Calculated properties

compound  space group  case  experiment  method  remark  result
Tl2AgF7  Cmmm, No. 65  -  -  r²SCAN  -  E_above_hull 71 meV atom⁻¹; cohesive energy (E_coh) 3.10 eV atom⁻¹; density ρ 6.83 g/cm^3; formation enthalpy with spin-orbit coupling -1.751 eV atom⁻¹
KIrAs  P4/nmm, No. 129  -  -  rev-vdW-DF2  -  magnetic moment 0.00 Bohr magnetons per atom
AlN  -  Zr_Al–Ge_Al complex  -  HSE06  -  E_bind for Fermi energy at the valence band edge (energy released on pairing) -0.55 eV; E_bind for Fermi energy at mid-gap (energy released on pairing) -0.55 eV; E_bind for neutral pair from neutral constituents (energy released on pairing) 1.49 eV
MgZnTe2  Pmn21, No. 31  hole carriers  -  r²SCAN + SOC  -  thermopower at 900 K for a doping level of 1e+18 cm⁻³ 652 uV/K; thermopower at 900 K for a doping level of 1e+19 cm⁻³ 454 uV/K; thermopower at 900 K for a doping level of 1e+20 cm⁻³ 261 uV/K; thermopower at 900 K for a doping level of 1e+21 cm⁻³ 103 uV/K
tetragonal Tl3PbBr5  -  -  -  r²SCAN+rVV10  -  elastic tensor component C11 26.1 GPa; elastic tensor component C12 25.4 GPa; elastic tensor component C13 17.3 GPa; elastic tensor component C33 35.6 GPa; elastic tensor component C44 9.1 GPa; elastic tensor component C66 10.7 GPa
SnTe2  R-3m, No. 166  two-dimensional crystal, layer count 2  -  rev-vdW-DF2  -  cleavage energy E_cl 0.43 J/m²
SrNi2F6  P-31m, No. 162  absolute temperature 300 K  -  r²SCAN+U  -  phononic part of the thermal conductivity for heat flow along the crystallographic a axis 4.8 W m⁻¹ K⁻¹; lattice contribution to the b-axis thermal conductivity 4.8 W m⁻¹ K⁻¹; κ_lat (c axis) 3.6 W m⁻¹ K⁻¹
Ti2Ni-type Hf2Pt  -  Sc_Hf center (14-fold site), sublattice concentration 1/16  -  PBEsol  -  substitution energy -0.40 eV
Si  -  Si_i–Bi_Si complex  -  r²SCAN  -  E_bind for (Bi_Si-Si_i)³⁺ formed from Bi_Si¹⁺ + Si_i²⁺ (energy released on pairing) -0.64 eV; E_bind for (Bi_Si-Si_i)¹⁺ formed from Bi_Si¹⁺ + Si_i⁰ (energy released on pairing) -0.02 eV; E_bind for (Bi_Si-Si_i)⁰ formed from Bi_Si¹⁺ + Si_i¹⁻ (energy released on pairing) 0.33 eV
UZrSe4  C2/m, No. 12  -  -  r²SCAN+rVV10  -  net magnetization 0.14 T; spin polarization ratio at the Fermi level 100 %
NaAgHgGeSSe3  P1  -  -  LDA  doubtful: the gap is so narrow that the bands may be inverted  directionally averaged hole effective mass (harmonic mean) 0.995 m_0
CuScZrSe4  Imma, No. 74  -  -  r²SCAN  -  electric field gradient (EFG) V_zz at copper nuclei -0.88 ×10²¹ V/m²; EFG asymmetry (Cu) 0.89; magnitude of the Cu quadrupole coupling constant 4.66 MHz; highest-frequency Cu NQR line 2.62 MHz; electric field gradient (EFG) V_zz at scandium nuclei 0.96 ×10²¹ V/m²; EFG asymmetry (Sc) 0.14
KIrSe2  P-3m1, No. 164  -  -  r²SCAN+D3(BJ)-ATM  -  frequency of the lowest Γ-point optical mode (negative values denote imaginary frequencies) 103.5 cm-1; direction-averaged optical dielectric constant 8.769; orientationally averaged refractive index in the long-wavelength limit 2.961
NaPu5Cl12  C2/m  -  -  HSE06  -  calculated bandgap E_g for a single spin orientation 6.35 eV
RbMnThSe3  Cmcm  -  -  r²SCAN+rVV10  -  on-site magnetic moment m_Mn 3.85 μ_B; on-site magnetic moment m_Th -0.09 μ_B
TmAgSe2  P212121, No. 19  -  -  r²SCAN  -  compression modulus 60 GPa
ZnO  -  -2% (10-10) biaxial strain  unstrained ZnO (P63mc): volume 11.90 Å³/atom (293 K, diffraction)  LDA  -  V/N 11.3 Å³ per atom
MgScS2  R-3m  -  -  r²SCAN  -  Sc 3d partial density of states at the Fermi level per eV per Sc atom 1.37; S 3p partial density of states at the Fermi level per eV per S atom 0.053
PbLaO2(NO3)  Cm, No. 8  -  -  r²SCAN + SOC  -  band gap E_g including spin-orbit coupling (r2SCAN) 2.47 eV
Mg3Au4Al2  C2/m  -  -  r²SCAN  -  mean Bader charge on magnesium atoms 1.61 e; mean Bader charge on gold atoms -2.05 e; mean Bader charge on aluminum atoms 1.68 e
Na2UO4  Pbam  -  -  r²SCAN with the gap of HSE06, with independent particles  -  k_film(193 nm) 0.65; index of refraction of the film at 193 nm 1.86
α-quartz SiO2  -  N_O–N_O complex  -  r²SCAN  the host may rearrange around N_O–N_O(+2)  E_bind for (N_O-N_O)²⁺ formed from N_O¹⁺ + N_O¹⁺ (energy released on pairing) 1.43 eV
Hf3ZrS8  R-3m, No. 166  Nb_Zr center, under the most favorable growth conditions for the defect  -  r²SCAN+rVV10 with HSE06 band edges  further charges may be stable  charge-state +1 formation energy (E_F at the VB maximum) -0.38 eV; charge-state 0 formation energy (E_F at the VB maximum) 0.71 eV; charge-state -1 formation energy (E_F at the VB maximum) 2.31 eV; charge-state -2 formation energy (E_F at the VB maximum) 4.22 eV
Yb4Ni10Ga21  C2/m, No. 12  -  -  r²SCAN  -  calculated band gap in the presence of spin-orbit coupling 0.00 eV
RbNa2H3  Immm, No. 71  -0.75% uniaxial deformation along [001]  -  HSE06  -  calculated VBM–CBM gap 4.05 eV
MgRhSn  P-62m, No. 189  -  -  r²SCAN  -  N(E_F) including spin-orbit coupling 0.43 per eV per atom
SrCaSi  Pnma, No. 62  -  -  r²SCAN  -  density ρ 2.85 g/cm^3; decomposition energy ΔE_d (compound minus competing phases) -20 meV atom⁻¹; cohesive energy (E_coh) 3.40 eV atom⁻¹
Sr2IrO5  Pnma, No. 62  V_Sr⁰ center, Sr-rich growth conditions, 4c site at fractional coordinates (0.02, 0.25, 0.21)  -  r²SCAN  Another defect let the crystal relax to a form that is 4 meV per atom lower, so the crystal is unstable at 0 K  ΔE_f without atomic relaxation 9.13 eV; change in net magnetisation 0.2 μ_B
CsSnH  P21/m, No. 11  -  -  HSE06  -  calculated minimum vertical gap between the valence and conduction bands 1.27 eV; calculated band gap in the presence of spin-orbit coupling 0.99 eV; calculated minimum vertical band gap in the presence of SOC 1.21 eV
CuSe2O5  C2/c, No. 15  -  -  r²SCAN+rVV10  -  Cu 3d electron count per atom (filled states) 9.2; band center ε_3d − E_VBM of occupied Cu states -1.94 eV; Se 4p electron count per atom (filled states) 2.0; band center ε_4p − E_VBM of occupied Se states -5.44 eV; O 2p electron count per atom (filled states) 4.8; band center ε_2p − E_VBM of occupied O states -3.58 eV
Fe5NiRh2  I4/mmm, No. 139  -  -  r²SCAN  -  on-site magnetic moment m_Ni 0.97 μ_B; on-site magnetic moment m_Rh 1.00 μ_B
Nb4SiS4  Ibam  no spin  -  r²SCAN  -  V/N 21.4 Å³ per atom